Y4CI5 (space group C2/m); r2SCAN+rVV10; bulk modulus K: 32 GPa
BaC2N2O2 (space group R-3c); r²SCAN; rigidity modulus: 12.5 GPa; Young's modulus E: 34.6 GPa; Poisson's ratio ν: 0.39; crystallographic density Dx: 3.72 g/cc; bulk modulus of elasticity: 41.9 GPa; universal elastic anisotropy index: 14
CuAu-ordered AlCuSe2 (space group P-4m2), uniaxial strain ε = +0.8% along [110]; vdW-DF-cx (remark: doubtful: differences from other cells or methods may come from unequal k-meshes, smearings or other settings); lowest Γ-point phonon frequency excluding acoustic modes (imaginary reported as negative): 51.00 cm-1
BiInO4 (bismuth indium oxide) (space group P2/c), electrons; r2SCAN with spin–orbit coupling (remark: The undoped crystal's own electrons and holes change the coefficient by 10 μV/K or more up to 10¹⁹ per cm³ at 600 K and up to 10¹⁹ at 900 K, and the second set's often at heavier doping and lower temperature too. Those values hang on the gap, and on giving electrons and holes the same relaxation time. r2SCAN usually makes a gap too narrow. HSE06 gives these bands a gap of 1.16 eV); Seebeck coefficient S at T = 300 K and doping concentration 1e+18 cm⁻³: -238 μV K⁻¹; Seebeck coefficient S at T = 300 K and doping concentration 1e+19 cm⁻³: -89 μV K⁻¹; Seebeck coefficient S at T = 300 K and doping concentration 1e+20 cm⁻³: -26 μV K⁻¹
Mg3CoCl8 (magnesium cobalt chloride) (space group R-3m), at 300 kelvin; r2SCAN+U+rVV10; frequency below which phonons contribute 50% of κL: 57 cm-1; frequency below which phonons contribute 90% of κL: 143 cm-1
amorphous hafnium lanthanum oxide (La/(Hf+La) = 0.18); r2SCAN+rVV10 (remark: a learned potential made the glass); mass density ρm: 8.85 g/cc
Ti-Nb-Zn compound Ti2Nb2Zn (space group I4/mmm), spin-orbit: if heavy; isotropic Eliashberg theory in r2SCAN; superconducting critical temperature Tc from the isotropic Eliashberg equations: 6.4 K
Ba2Ge3Mg4Si (space group P-4m2); r²SCAN; wavelength of the dip in R(λ): 750 nm; R at the reflectance dip: 33 %
Cs4Cu3Ag (space group Pmm2), +2% biaxial strain in the (001) plane; PBEsol; V/N: 37.9 Å³ per atom
La-Al compound LaAl2 (space group P6/mmm); r²SCAN; V/N: 25.7 Å³ per atom
Mg-Rh-Ga compound Mg2RhGa (space group P6_3/mmc), Rh_i^0, 32-site supercell, all Δμ = 0 relative to the elemental phases; MS-B86bl (remark: doubtful: it includes the strain energy of another functional's geometry); defect formation enthalpy ΔHf: -1.46 eV
Au5Zn4Bi (space group P4/mmm); r²SCAN; plasma frequency ωp: 6.65 eV; r.m.s. Fermi speed: 10.7 ×10⁵ m/s; bulk resistivity × electron mean free path: 12.5 ×10⁻¹⁶ Ω m²; minimum plasma frequency: 5.67 eV; largest intraband plasma frequency: 7.09 eV; resistivity–mean free path product along the best axis: 11.2 ×10⁻¹⁶ Ω m²
AlPSeZn (space group Pmm2); r²SCAN; electronic contribution to the dielectric constant from r2SCAN: 6.92
Bi4S3Se3 (space group Pmc2_1); r2SCAN+D4; interlayer slip barrier per unit area: 4.96 meV/Å²; barrier height for layer gliding (at the higher-barrier gap where there are two): 4.96 meV/Å²
Ba2Si (space group Pnma); HSE06 with spin–orbit coupling; Seebeck coefficient along c at zero doping and T = 300 K: -122 μV K⁻¹; Seebeck coefficient along c at zero doping and T = 600 K: -88 μV K⁻¹
Zr3Nb2TiN6 (zirconium niobium titanium nitride) (space group P3m1); MACE-MPA-0 (machine-learned potential); ΔHf: -1.48 eV/atom
Pb4SSe3 (space group Imm2), v_Se^0 (site 1 of 2), 32-site supercell, all Δμ = 0 relative to the elemental phases; r²SCAN (remark: doubtful: it includes the strain energy of another functional's geometry); defect formation enthalpy ΔHf: 2.39 eV
MgCd2S3 (magnesium cadmium sulfide) (space group Immm); PET-OMAD-S (machine-learned potential); V/N: 19.0 Å³ per atom
Cr3Si (space group Pm-3n); r2SCAN+D3; elastic stiffness c33: 425 GPa; elastic stiffness c44: 157 GPa; elastic stiffness c66: 157 GPa; vs lab value: C44 129 GPa
Ti-V-Rh compound TiVRh6 (space group P4/mmm); r²SCAN; magnitude of the V quadrupole coupling constant: 0.063 MHz; highest nuclear quadrupole resonance frequency of vanadium: 0.013 MHz
P-3m1 Pr2O3(0001)/C2/c LaNbO4(110), fit 2; r2SCAN+rVV10; W_sep: 1.09 J m⁻²; shortest interatomic distance across the interface: 2.37 angstrom; interface dipole: 0.811 eV
BaAl4 (space group I4/mmm); r²SCAN; highest lattice vibrational frequency: 346 cm-1; phonon band center: 195 cm-1; first-moment Debye temperature: 375 K; width of the largest phonon bandgap: 22 cm-1; zero-point vibrational energy: 36.3 meV atom⁻¹; gravimetric heat capacity at constant volume (298 K): 0.467 kJ/(kg K)
Sc-Pd-Pt compound Sc4Pd3Pt (space group R-3m); r²SCAN; density of states at the Fermi level: 0.60 per eV per atom
antiperovskite Sc3InN (space group Pm-3m), -1.2% uniaxial strain along [110]; HISS; lowest Γ-point phonon frequency excluding acoustic modes (imaginary reported as negative): 159.4 cm-1
Ca-La-Cu-Ga compound CaLaCuGa (space group F-43m); r²SCAN; calculated E_gap: 0.00 eV
YOF (space group Fddd), holes; HSE06 with spin–orbit coupling; Seebeck coefficient S at T = 600 K and doping concentration 1e+18 cm⁻³: 799 μV K⁻¹; Seebeck coefficient S at T = 600 K and doping concentration 1e+19 cm⁻³: 601 μV K⁻¹; Seebeck coefficient S at T = 600 K and doping concentration 1e+20 cm⁻³: 404 μV K⁻¹; Seebeck coefficient S at T = 600 K and doping concentration 1e+21 cm⁻³: 213 μV K⁻¹
Al2AsGa2P3 (space group Fmm2); PBEsol; maximum zone-centre vibrational frequency of the computational cell: 431.5 cm-1
Al5As3B3Bi5 (space group R3m); PBEsol; density of states within about 0.4 eV of the Fermi energy: 0.158 states/eV per atom
Ag2BaGeS3Se (space group Cm), holes; r2SCAN with spin–orbit coupling (remark: The undoped crystal's own electrons and holes change the coefficient by 10 μV/K or more up to 10¹⁸ per cm³ at 900 K, and the second set's often at heavier doping and lower temperature too. Those values hang on the gap, and on giving electrons and holes the same relaxation time. r2SCAN usually makes a gap too narrow. HSE06 gives these bands a gap of 1.44 eV); Seebeck coefficient S at T = 600 K and doping concentration 1e+18 cm⁻³: 507 μV K⁻¹; Seebeck coefficient S at T = 600 K and doping concentration 1e+19 cm⁻³: 311 μV K⁻¹; Seebeck coefficient S at T = 600 K and doping concentration 1e+20 cm⁻³: 137 μV K⁻¹; Seebeck coefficient S at T = 600 K and doping concentration 1e+21 cm⁻³: 64 μV K⁻¹
Ga6SnTe10 (space group C2); r2SCAN+rVV10; minimum Ga–Te interatomic distance: 2.57 angstrom; minimum Sn–Te interatomic distance: 3.14 angstrom
La-Y-Au compound LaYAu4 (space group C2/m); r²SCAN; maximum ρλ over the transport axes: 17.5 ×10⁻¹⁶ Ω m²
Ag3ZnF6 (space group P21/c); HSE06; calculated E_gap: 1.65 eV